According to r²SCAN, Zr4Ta2N3 (P4mm) has a net magnetic moment of 0.00 μB per atom.
At the r2SCAN, from the optical spectrum level, BaGe5 (Imma) shows a plasma energy of the free electrons of 4.94 eV.
According to PBE0, Be2F7Sc (C2) has a computed least direct gap of 10.24 eV, a density of 2.58 g/cm³ and an energy above competing phases of 23 meV/atom.
At the GGA-PBE level, B2F2O3Pb (P31m) shows a density of 5.87 g/cm³, an energy above competing phases of 4 meV/atom and a cohesive energy of 5.77 eV/atom.
According to rSCAN, wurtzite boron phosphide (P63mc) (-1.2% biaxial strain parallel to (11-20)) has a computed smallest direct gap of 2.750 eV. When BP (F-43m) is measured, the smallest direct gap is 4.25 eV (film, photo- and electroreflectance).
At the PBE+D3(BJ) level, PdS4Se2Ta2 (Cm) shows a volume of 19.6 Å³ per atom.
At the GGA-PBEsol level, As4Sr2Y5 (P-3m1) shows a volume of 30.1 Å³ per atom.
According to PET-OMat-S (machine-learned potential), antifluorite potassium hexachloroplatinate(IV) (Fm-3m) has a volume of 27.9 Å³ per atom. As measured, it has a volume of 25.69 Å³/atom (293 K, diffraction).
At the r²SCAN level, clinoenstatite (magnesium metasilicate) (-0.8% biaxial strain parallel to (010)) shows a computed smallest direct gap of 5.707 eV. As measured, unstrained MgSiO3 (enstatite, Pbca) has a band gap of 8.8 eV (300 K, normal-incidence specular reflectance).
According to r²SCAN, AsNaRu (P4/nmm) has a density of 5.79 g/cm³, an energy above competing phases of -69 meV/atom, a cohesive energy of 3.91 eV/atom and a states at Fermi level of 0.26 per eV per atom.
At the HSE level, Rb3NaBe2F8 (P-3m1) shows a computed band gap of 8.86 eV.
According to r²SCAN, Cd6Tm2Zn (P-1) has a volume of 21.5 Å³ per atom.
At the LDA level, B2NP (P-4m2) shows a hole mass (harmonic mean over directions) of 0.245 m_e, a shear modulus (Hill average) of 222.7 GPa, a Young's modulus (Hill average) of 511.1 GPa, an elastic constant C11 of 537.1 GPa and an elastic constant C12 of 43.02 GPa.
At the r2SCAN+rVV10 level, HgO4U (Cmmm) shows a shear modulus of 25 GPa and a Young's modulus of 69 GPa.
At the GGA-PBEsol level, Ga4As3P (P-43m) shows a Vickers hardness (empirical estimate) of 6.876 GPa, a longitudinal speed of sound in a polycrystal of 5.150 km/s, a transverse speed of sound in a polycrystal of 3.004 km/s and an elastic Debye temperature of 354.1 K.
At the LDA level, Co6TaW (P-6m2) shows a density of states within about 0.2 eV of the Fermi level of 0.967 states/eV per atom.
At the LDA level, AlGa2InN3P (Pm) (-2% biaxial strain parallel to (001)) shows an energy relative to the unstrained cell of 9.906 meV/atom and a mean in-plane stress, positive in tension of -5.805 GPa.
At the r²SCAN level, ThGeO4 (I41/amd) shows a density of 7.07 g/cm³ and an energy above competing phases of -4 meV/atom. In the lab, it shows a density of 7.08 g/cm³ (zircon (β), directly measured density).
At the GGA-PBEsol level, LiF (Fm-3m) shows a mean lattice thermal conductivity at 300 K of 12.57 W/(m K) and a mean lattice thermal conductivity at 300 K with a single isotope of each element of 12.65 W/(m K). As measured, it has a thermal conductivity of 11.7 W/(m K) (single crystal).
According to r2SCAN, of the electrons alone, at long wavelengths, beryllium phosphorus nitride (BeP2N4) (Fd-3m) has a refractive index of 2.240 and a birefringence of 0.000.
At the r2SCAN+rVV10 level, barium iodide (BaI2) (Fm-3m) (temperature: 300) shows a share of the heat-carrying phonons' scattering that is by four-phonon collisions at 300 K by the Boltzmann equation in r2SCAN of 12 % and a free path beyond which half of the heat is carried at 300 K by the Boltzmann equation in r2SCAN of 9.7 nm.
According to GGA-PBE, terbium phosphide (TbP) (Fm-3m) has a formation energy of -1.64 eV per atom.
At the r2SCAN+rVV10 level, scheelite-type PWO (I41/a) shows a density of 8.52 g/cm³, an energy above competing phases of -74 meV/atom and a cohesive energy of 5.92 eV/atom. Experiment gives it a density of 8.46 g/cm³ (given as specific gravity).
According to GGA-PBEsol, AgCu2Pt (I-4m2) has a lattice constant a of 3.758 Å, a lattice constant c of 7.749 Å, a density of 13.05 g/cm³ and a mean distance to the nearest neighbour of 2.657 Å.